Computed values

| compound | space group | functional | result | observed |
|---|---|---|---|---|
| CuInSe2 | P-4m2 | HSE06 hybrid DFT | electronic dielectric constant 8.31; refr. index 2.88; birefringence 0.082; reflectivity below the band gap 0.235; electronic part of the polarisability (α_el) 16.4 Å³ per formula unit | CuInSe2 (chalcopyrite, I-42d): electronic permittivity 8.1 (300 K), refractive index 2.7 (at 1400 nm, 300 K) |
| ZnS (zinc sulfide) | P3m1, trigonal | r2SCAN meta-GGA | electronic dielectric constant 5.42; ionic permittivity 3.08; refr. index 2.33; birefringence 0.004; reflectivity below the band gap 0.159; electronic part of the polarisability (α_el) 5.57 Å³ per formula unit | ZnS (F-43m): electronic permittivity 5.13; ZnS (sphalerite, F-43m): refractive index 2.35 (at 589 nm); ZnS (wurtzite, P63mc): size of the birefringence 0.004 (single crystal, at 1400 nm) |